[GGA-PBEsol] VW in Pm-3m: average linear CTE at 300 K = 5.787 ppm/K, Grüneisen parameter at 300 K = 1.683, constant-pressure heat capacity (Cp) at 300 K = 47.10 J/(mol K), 298.15 K entropy = 57.38 J/(mol K)
[PET-OMAD-S (machine-learned potential)] ScAu2Mg in Fm-3m: lowest optical phonon frequency at Γ (imaginary shown as negative) = 63.82 cm^-1, average linear CTE at 300 K = 15.63 ppm/K, Grüneisen parameter at 300 K = 2.158, constant-pressure heat capacity (Cp) at 300 K = 97.84 J/(mol K), 298.15 K entropy = 163.52 J/(mol K)
[PBEsol, quasi-harmonic to first order, at constant pressure, with the electrons' part, if any] CuSe in F-43m: heat capacity at constant pressure at 300 K by PBEsol = 48.6 J/(mol K) [experiment: CuSe (α, P63/mmc): heat capacity = 50.3 J/(mol K) (298.15 K, adiabatic shield calorimetry)]
[GGA-PBEsol] wurtzite ZnO in P63mc, at 8 GPa: lowest optical phonon frequency at Γ (imaginary shown as negative) = 77.54 cm^-1, average linear CTE at 300 K = 0.483 ppm/K, Grüneisen parameter at 300 K = 0.091, constant-pressure heat capacity (Cp) at 300 K = 39.04 J/(mol K), 298.15 K entropy = 44.64 J/(mol K) [experiment: ZnO (P63mc) at ambient pressure: linear thermal expansion coefficient = 3 10⁻⁶/K (ceramic, 298 K, 0.5% porosity), Grüneisen parameter = 0.64 (298 K); ZnO (hexagonal, P63mc) at ambient pressure: heat capacity = 40.2 J/(mol K) (single crystal); ZnO (wurtzite, P63mc) at ambient pressure: standard entropy = 43.9 J/(mol K)]
[r2SCAN, harmonic] rhombohedral BaTiO3: upper bound over lower bound of the lowest forbidden phonon frequency range (DFT-r2SCAN, 1 if there is none) = 1.14, E_ZPE (r2SCAN) = 59.6 meV/atom, vibrational entropy S_vib at 298 K (r2SCAN) = 105.5 J/(mol K) [experiment: BaTiO3 (P4mm): standard entropy = 107.9 J/(mol K) (298 K)]
[GGA-PBEsol] CdS in P63mc: 298.15 K entropy = 72.82 J/(mol K) [experiment: CdS (wurtzite, P63mc): standard entropy = 71 J/(mol K) (298 K)]
[PBEsol, quasi-harmonic to first order, at constant pressure] TaNiB in Pnma: heat capacity at constant pressure at 300 K by PBEsol = 62.1 J/(mol K)
[PET-OMAD-S (machine-learned potential)] InGaN2 in R-3m: 298.15 K entropy = 91.24 J/(mol K)
[PBEsol, harmonic, at constant volume] In2Si2O7 in C2/m: PBEsol harmonic phonon heat capacity CV at 298 K = 189 J/(mol K)
[PET-OMAD-S (machine-learned potential)] rutile GeO2 in P42/mnm: average linear CTE at 300 K = 5.538 ppm/K, Grüneisen parameter at 300 K = 1.195, constant-pressure heat capacity (Cp) at 300 K = 52.50 J/(mol K), 298.15 K entropy = 42.66 J/(mol K) [experiment: linear thermal expansion coefficient = 4.51 10⁻⁶/K (tetragonal, 300 K, directional average), Grüneisen parameter = 1.166 (rutile, 293 K, thermal, from Hill average bulk modulus, ultrasonic pulse), heat capacity = 50.4 J/(mol K) (rutile, 293 K), standard entropy = 39.71 J/(mol K) (tetragonal, 298 K)]
[a learned potential, harmonic, on a structure that the potential relaxed and DFT didn't] Nb2Sn in Pnma, element: Sn: upper-to-lower edge frequency ratio of the lowest phonon band gap (machine-learning potential, 1 if no gap) = 1, vibrational zero-point energy calculated with a machine learning force field = 31.1 meV/atom, vibrational contribution to the entropy at T = 298 K (ML potential) = 96.6 J/(mol K), average vibrational frequency of Sn from a machine-learning potential = 152 cm^-1, 1D u_rms (Sn, 298 K, ML potential) = 0.064 Å
[GGA-PBEsol] hcp Zr: lowest optical phonon frequency at Γ (imaginary shown as negative) = 68.20 cm^-1, average linear CTE at 300 K = 5.411 ppm/K, Grüneisen parameter at 300 K = 0.869, constant-pressure heat capacity (Cp) at 300 K = 25.00 J/(mol K), 298.15 K entropy = 40.93 J/(mol K) [experiment: linear thermal expansion coefficient = 5.85 10⁻⁶/K (298 K, commercial purity), Grüneisen parameter = 0.92 (hexagonal), heat capacity = 6.06 cal/(mol K) (α, 298 K), standard entropy = 9.18 cal/(mol K) (298 K)]
[r2SCAN, quasi-harmonic to first order, at constant pressure] ThS2 in Fm-3m: r2SCAN-calculated heat capacity Cp at 300 K = 70.5 J/(mol K) [experiment: ThS2 (Pnma): heat capacity = 70.5 J/(mol K)]
[PBEsol, harmonic] Rb2Ni3O4 in R-3m, element: Ni: ω_upper/ω_lower for the first phonon band gap (PBEsol, 1 if none) = 1.03, PBEsol zero-point energy = 56.1 meV/atom, vibrational entropy at 298 K (PBEsol) = 227.7 J/(mol K), PBEsol harmonic phonon heat capacity CV at 298 K = 181.8 J/(mol K), normalized first moment of the Ni partial phonon DOS (PBEsol) = 276 cm^-1, PBEsol rms displacement of Ni along one axis at 298 K = 0.097 Å
[PBEsol, quasi-harmonic to first order, at constant pressure, with the electrons' part, if any] BaSi6 in Cmcm: heat capacity at constant pressure at 300 K by PBEsol = 156.1 J/(mol K)
[GGA-PBEsol] NiAs-type PtBi: lowest optical phonon frequency at Γ (imaginary shown as negative) = 69.92 cm^-1, average linear CTE at 300 K = 10.46 ppm/K, linear thermal expansion coefficient perpendicular to the c axis at 300 K = 12.65 ppm/K, linear thermal expansion coefficient parallel to the c axis at 300 K = 6.072 ppm/K, Grüneisen parameter at 300 K = 2.099, constant-pressure heat capacity (Cp) at 300 K = 50.66 J/(mol K)
[PET-MAD, harmonic (on a structure that the potential relaxed and DFT didn't)] CsCaAlF6 in F-43m: upper-to-lower edge frequency ratio of the lowest phonon band gap (machine-learning potential, 1 if no gap) = 1.1, vibrational zero-point energy calculated with a machine learning force field = 51.2 meV/atom, vibrational contribution to the entropy at T = 298 K (ML potential) = 215.1 J/(mol K), MLIP harmonic CV(298 K) = 189.9 J/(mol K)
[GGA-PBEsol] BaH2 in Fm-3m: lowest optical phonon frequency at Γ (imaginary shown as negative) = 543.0 cm^-1, average linear CTE at 300 K = 11.20 ppm/K, Grüneisen parameter at 300 K = 0.823, constant-pressure heat capacity (Cp) at 300 K = 46.56 J/(mol K), 298.15 K entropy = 58.83 J/(mol K) [experiment: BaH2 (Pnma): heat capacity = 46 J/(mol K) (298 K); BaH2 (orthorhombic, Pnma): standard entropy = 63 J/(mol K)]
[PET-OMAD, anharmonic (SCPH), at 300 K (on a structure that the potential relaxed and DFT didn't)] rhombohedral AgBiSe2 in R-3m, temperature: 300: volume at 300 K from SCPH with a machine-learned potential = 24.16 A^3/atom, vibrational entropy at 300 K from SCPH with a machine-learning potential = 192.0 J/(mol K) [experiment: volume = 24.77 Å³/atom (diffraction); AgBiSe2 (P-3m1): standard entropy = 205 J/(mol K) (298 K, EMF)]
[GGA-PBEsol] pyrite FeS2: lowest optical phonon frequency at Γ (imaginary shown as negative) = 222.1 cm^-1, average linear CTE at 300 K = 7.213 ppm/K, Grüneisen parameter at 300 K = 1.498, constant-pressure heat capacity (Cp) at 300 K = 60.78 J/(mol K), 298.15 K entropy = 49.77 J/(mol K) [experiment: linear thermal expansion coefficient = 9.25 10⁻⁶/K (283 to 338 K, precision X-ray powder diffraction), Grüneisen parameter = 1.47 (pyrite), heat capacity = 62.2 J/(mol K) (pyrite, 298.15 K), standard entropy = 53 J/(mol K) (pyrite, 298 K)]
[PET-OMAD-S (machine-learned potential)] wurtzite ZnS, started as wurtzite: lowest optical phonon frequency at Γ (imaginary shown as negative) = 71.43 cm^-1, average linear CTE at 300 K = 8.506 ppm/K, linear thermal expansion coefficient perpendicular to the c axis at 300 K = 8.646 ppm/K, linear thermal expansion coefficient parallel to the c axis at 300 K = 8.227 ppm/K, Grüneisen parameter at 300 K = 0.984, constant-pressure heat capacity (Cp) at 300 K = 45.34 J/(mol K) [experiment: linear thermal expansion coefficient = 6.2 10⁻⁶/K (wurtzite 2H, 298 K, average coefficient); ZnS (phase not stated): Grüneisen parameter = 0.63 (298 K); ZnS (sphalerite, F-43m): heat capacity = 45.8 J/(mol K) (293 K)]
[PET-OMAD-S (machine-learned potential)] ZnSe, at 1 GPa: average linear CTE at 300 K = 6.443 ppm/K, Grüneisen parameter at 300 K = 0.726, constant-pressure heat capacity (Cp) at 300 K = 47.42 J/(mol K), 298.15 K entropy = 72.16 J/(mol K) [experiment: ZnSe (F-43m) at ambient pressure: linear thermal expansion coefficient = 7.7 10⁻⁶/K, heat capacity = 49 J/(mol K) (polycrystal, CVD); ZnSe (zincblende, F-43m) at ambient pressure: Grüneisen parameter = 0 (low-temperature limit, from thermal expansion); ZnSe (α, F-43m) at ambient pressure: standard entropy = 71.94 J/(mol K) (298.15 K)]
[GGA-PBEsol] α-CsCl in Pm-3m, at 4.5 GPa: mean high-frequency relative permittivity = 3.328, average linear CTE at 300 K = 20.67 ppm/K, Grüneisen parameter at 300 K = 1.788, constant-pressure heat capacity (Cp) at 300 K = 50.14 J/(mol K), 298.15 K entropy = 86.54 J/(mol K), directionally averaged long-wavelength refractive index = 1.824 [experiment: CsCl (CsCl type, Pm-3m) at ambient pressure: Grüneisen parameter = 2.027 (293 K); CsCl (Pm-3m) at ambient pressure: electronic permittivity = 2.62 (optical frequencies), linear thermal expansion coefficient = 54 10⁻⁶/K (polycrystal, 273 K), heat capacity = 52.6 J/(mol K) (298 K), refractive index = 1.6418 (at 589 nm); CsCl (cubic, Pm-3m) at ambient pressure: standard entropy = 101.2 J/(mol K) (298 K)]
[PET-OMAD, anharmonic (SCPH), at 300 K, on a structure that the potential relaxed and DFT didn't] CdGa2O4 in Fd-3m, temperature: 300: volume at 300 K from SCPH with a machine-learned potential = 11.60 A^3/atom, vibrational entropy at 300 K from SCPH with a machine-learning potential = 140.0 J/(mol K)
[PET-OMAD-S (machine-learned potential)] rock-salt ScSb in Fm-3m, at 1.5 GPa: average linear CTE at 300 K = 10.70 ppm/K, Grüneisen parameter at 300 K = 1.504, constant-pressure heat capacity (Cp) at 300 K = 47.98 J/(mol K), 298.15 K entropy = 70.00 J/(mol K)
[a learned potential, quasi-harmonic to first order, at constant pressure, on a structure that the potential relaxed and DFT didn't] SrAu4Cd2 in I4/mmm: MLIP-predicted specific heat at constant pressure at 300 K = 178.5 J/(mol K)
[a learned potential, quasi-harmonic to first order, at constant pressure, on a structure that the potential relaxed and DFT didn't] Li4ZnP2 in R3m: MLIP-predicted specific heat at constant pressure at 300 K = 153.3 J/(mol K)
[GGA-PBEsol] Be in P63/mmc, at 6 GPa: 298.15 K entropy = 8.003 J/(mol K) [experiment: Be (P63/mmc) at ambient pressure: standard entropy = 9.5 J/(mol K) (298.15 K)]
[PBEsol, harmonic] ScCoH6 in C2/c: ω_upper/ω_lower for the first phonon band gap (PBEsol, 1 if none) = 1.11, PBEsol zero-point energy = 164.5 meV/atom, vibrational entropy at 298 K (PBEsol) = 84.0 J/(mol K), PBEsol harmonic phonon heat capacity CV at 298 K = 87.2 J/(mol K)
[PBEsol, quasi-harmonic to first order, at constant pressure, with the electrons' part, if any] RbNaCdTe2 in I-4m2: heat capacity at constant pressure at 300 K by PBEsol = 127.0 J/(mol K)
[PBEsol, harmonic, at constant volume] Zr3AsSe3 in P63/m: PBEsol harmonic phonon heat capacity CV at 298 K = 165.2 J/(mol K)
[GGA-PBEsol] wulfenite (PbMoO4) in I41/a: average linear CTE at 300 K = 15.77 ppm/K, Grüneisen parameter at 300 K = 1.573, constant-pressure heat capacity (Cp) at 300 K = 120.66 J/(mol K), 298.15 K entropy = 159.36 J/(mol K) [experiment: linear thermal expansion coefficient = 18.7 10⁻⁶/K (powder, 298 to 1173 K, high-temperature X-ray diffraction), Grüneisen parameter = 1.393 (298 K, Hill average from single-crystal elastic constants, ultrasonic pulse), heat capacity = 119 J/(mol K) (298.15 K, adiabatic calorimetry), standard entropy = 166.1 J/(mol K) (wulfenite, 298 K)]